Simulation summary

Compound  Symmetry  Method  E_form [eV atom⁻¹]  experimental value
trigonal CeLi3Sb2  No. 164  DFT (r2SCAN)  -1.00  -
Rb2CdPb  Cmcm  HSE06+D3  -0.17  -
tetragonal CoZr4Si  No. 97  DFT (r2SCAN)  -0.46  -
orthorhombic AuSc4C2  No. 63  DFT (r2SCAN)  -0.64  -
beta-Nb2N  P-31m  r2SCAN+rVV10  -1.10  formation enthalpy = -255.6 kJ/mol, or -0.8832 eV/atom (298.15 K, combustion bomb calorimetry)
tetragonal Ga2VTi  No. 123  DFT (r2SCAN)  -0.42  -
monoclinic InAgSr  No. 12  DFT (r2SCAN)  -0.43  -
RaThBi2  R-3m  r2SCAN+rVV10  -0.97  -
orthorhombic Al16Ir9La2  No. 71  DFT (r2SCAN)  -0.94  -
rhombohedral VTl2KCl6  No. 148  r2SCAN+U+rVV10  -1.52  -
PbCuAsS3  Pmn21  r2SCAN+D4  -0.40  -
monoclinic Ba2P2S6  No. 14  DFT (r2SCAN)  -1.39  -